compound, source, unit cell volume
"VP2O7 (P21, Z = 2, diffraction)", measured, "247.6 Å³, or 12.38 Å³ per atom"
"C11H10O2 (P-1, Z = 2, 150 K, diffraction)", measured, "448.2 Å³, or 9.74 Å³ per atom"
"Be5Pd (C15b, F-43m, Z = 4, disordered)", measured, "214.1 Å³, or 8.92 Å³ per atom"
"KCoF3 (Pm-3m, Z = 1, diffraction)", measured, "67.47 Å³, or 13.49 Å³ per atom"
"Ni3AgP3H2O12 (C2/c, 84 atoms per cell, 293 K, diffraction)", measured, "850.6 Å³, or 10.13 Å³ per atom"
"K2V3O8 (fresnoite type, P4bm, 26 atoms per cell, X-ray diffraction)", measured, "410.3 Å³, or 15.78 Å³ per atom"
"C2H4O2N5 (P21/c, Z = 4, 296 K, diffraction)", measured, "523.5 Å³, or 10.07 Å³ per atom"
"C9H8MnO6 (P21, Z = 2, 293 K, diffraction)", measured, "489.9 Å³, or 10.21 Å³ per atom"